Computed values

With DFT-r2SCAN, we obtain for strontium lanthanum tantalum nitride (Sr2LaTaN4) (Pmn2_1) (remark: without LO-TO splitting) a top optical phonon of 793 cm⁻¹.
With DFT-r2SCAN, we obtain for rubidium lithium zinc fluoride (RbLiZnF6) (P312) (ε_[0001] = +0.75%, uniaxial) a lowest optical phonon at the zone centre (negative if imaginary) of 64.46 cm⁻¹.
With DFT-r2SCAN, we obtain for strontium magnesium cadmium hydride (SrMgCdH6) (P312) a mean electronic relative permittivity of 3.900, a long-wavelength refractive index (mean over directions) of 1.975 and a birefringence (extraordinary less ordinary index) of -0.108.
Calculations on strontium nickel palladium antimonide (Sr2Ni3PdSb4) (P-4m2) with DFT-r2SCAN yield a permittivity at 633 nm (ε1) of -3.4 and a permittivity at 633 nm (ε2) of 8.3.
With DFT-r2SCAN, we obtain for B1 Hf5 N4 (I4/m) a bulk modulus of 255 GPa.
Calculations on a cubic Si (100)/cubic CsAu (100) junction with r²SCAN+rVV10 yield a work of separation of 1.56 J/m², a shortest distance across of 2.41 Å and an interface dipole of 0.537 eV.
Calculations on intermetallic Ba3Zn2Sn3 (Cmcm) with DFT-r2SCAN yield an interband ε2 (0.5 eV) of 11, an interband ε2 (0.75 eV) of 13, an interband ε2 (1 eV) of 19, an interband ε2 (1.25 eV) of 18, an interband ε2 (1.5 eV) of 16 and an interband ε2 (2 eV) of 17.
With PBEsol+DMFT, we obtain for intermetallic FeGaAl (I4mm) a largest lasting moment of a d shell in the paramagnet of 0.209 μB, a largest instantaneous moment of a d shell of 1.667 μB and a mass enhancement of the quasiparticles of 1.492.
Calculations on intermetallic BaAu2Zn (R-3m) with DFT-r2SCAN yield an interband ε2 (3 eV) of 4.1 and an interband ε2 (5 eV) of 4.6.
Calculations on vanadium rhenium silicide (V3Re4Si) (Pmmm) with DFT-r2SCAN yield a density of states within about 0.2 eV of the Fermi level of 0.483 states/eV per atom.
With DFT-r2SCAN, we obtain for HfMn2Ge2 (I4/mmm) an energy of formation of -0.33 eV per atom.
With r²SCAN+rVV10, we obtain for a tetragonal CdZnTe2 (100) [zincblende (110)]/monoclinic Cu2GeSe3 (010) junction a work of separation of 0.35 J/m², a shortest distance across of 2.41 Å and an interface dipole of -0.48 eV.
With DFT-r2SCAN, we obtain for ScCuAs2 (I4/mmm) a reflectance (450 nm) of 50 %, a reflectance (550 nm) of 53 %, a reflectance (633 nm) of 54 % and a reflectance (650 nm) of 53 %.
Calculations on the Ba(Rb) defect in Na3As-type trirubidium antimonide (Wyckoff position 4f (1/3, 2/3, 0.58), most favorable growth conditions for the defect) with r²SCAN+rVV10 with HSE06 band edges yield a formation energy with Fermi level in mid gap of 0.00 eV.
Calculations on tantalum vanadium oxide (Ta2VO6) (P4_2/mnm) (at T = 300 K) with r²SCAN+U yield a cubic forces at classical thermal displacements percent of harmonic of 15, a four phonon percent of heat carrying phonons scattering of 13 and a tunnelling percent of conductivity of 5.
With r²SCAN+rVV10 with HSE06 band edges, we obtain for hexagonal MnSb (10-10) on an orthorhombic Si2CN4 (100) substrate (remark: this method failed a lab check: a barrier's change between two metals on one substrate) an electron barrier of 3.52 eV and a hole barrier of 2.25 eV.
With DFT-r2SCAN, we obtain for the (100) surface plane of titanium cobalt arsenide (Ti10CoAs5) (I422) a surface energy of 1.73 J/m².
Calculations on Co2RuZnN (P4/mmm) with DFT-r2SCAN yield a nearest neighbours (Co–N) of 1.87 Å, a nearest neighbours (Ru–N) of 1.98 Å and a nearest neighbours (Ru–Zn) of 2.65 Å.
Calculations on titanium iron cobalt silicide (TiFeCoSi) (F-43m) (ε_biax = +0.75% in the (001) plane) with DFT-r2SCAN yield a volume of 11.5 Å³ per atom.
With SevenNet-l3i5 (machine-learned potential), we obtain for the Cs(K) defect in B2 K2 O6 Zr1 (R-3m) (sublattice concentration 1/8) a substitution energy of 0.56 eV.
With rVV10, we obtain for tin monotelluride (Pnma) (ε_biax = -1% in the (100) plane) a volume of 33.6 Å³ per atom. Experiment gives unstrained SnTe (Fm-3m) a volume of 31.11 Å³/atom (diffraction).
Calculations on O8 P2 Sr1 Zr1 (P-1) with DFT-r2SCAN yield an isochoric specific heat at 298 K of 0.540 J/(g K).
Calculations on a hexagonal Hf (0001)/cubic GaN (111)A junction with r²SCAN+rVV10 (remark: this method failed a lab check: work of separation) yield a work of separation of 5.16 J/m².
With DFT-r2SCAN, we obtain for nickel platinum antimonide (NiPt5Sb) (P4/mmm) a net moment of 0.00 μB per atom.
With DD-RSH-CAM, we obtain for the Zn(Se) defect in zinc beryllium selenide (ZnBe3Se4) (P-43m) a transition level above valence band (+2/+1) of 1.82 eV, a transition level below conduction band (+2/+1) of 2.17 eV, a transition level above valence band (+1/0) of 2.65 eV, a transition level below conduction band (+1/0) of 1.34 eV, a transition level above valence band (0/-1) of 2.93 eV and a transition level below conduction band (0/-1) of 1.07 eV.
Calculations on holes in the valence band of Br1 Lu1 S1 (Pmmn) with r²SCAN with spin–orbit coupling yield a highest power factor over relaxation time (with a coefficient of at least 100 microvolt per K, 300 K) of 6.1 ×10¹⁰ W/(m K² s).
With DFT-r2SCAN, we obtain for Ti2AlC (R3m) a unscreened plasma energy of free electrons of 3.63 eV, a least unscreened plasma energy over polarisations of 1.45 eV, a lowest plasmon of 16.31 eV, a sunlight absorbed by an opaque piece of 48 %, a daylight through a 10 nm film of 29 % and a width of hyperbolic range of 0.01 eV.
With DFT-HSE06, we obtain for Ce on W's site in amorphous WO3 (mean over sites) (remark: this method missed its lab check; a learned potential made the glass; often inside a band) a vertical level above valence band (charge -2 to -3) of 4.17 eV and a vertical level below conduction band (charge -2 to -3) of -0.36 eV.
With DFT-HSE06, we obtain for Ti on Si's site next to interstitial N in 4H-SiC (P63mc) (remark: Ti_Si–N_i can rearrange into a lower defect; N_i can rearrange into a lower defect) a binding energy (positive if they attract) (Fermi level at the valence band's top) of 0.90 eV, a binding energy (positive if they attract) (Fermi level at mid-gap) of 1.16 eV, a binding energy (positive if they attract) (Fermi level at the conduction band's bottom) of 1.51 eV and a binding energy (positive if they attract) (between neutral defects) of 1.01 eV.
With PET-MAD-S 1.6 (machine-learned potential), we obtain for Hg2 Mg3 S1 Se4 (R3m) (ε_[0001] = +0.8%, uniaxial) a volume of 27.1 Å³ per atom.
Calculations on a cubic RuAl (110)/cubic ZnAl2S4 (110) junction with r²SCAN+rVV10 (remark: this method failed a lab check: work of separation) yield a work of separation of 1.59 J/m².
With MACE-MPA-0 (machine-learned potential), we obtain for Al3 Cu3 Hf3 Ir1 Ni2 (Imm2) a transverse speed of sound in a polycrystal of 2.046 km/s and an elastic Debye temperature of 279.9 K.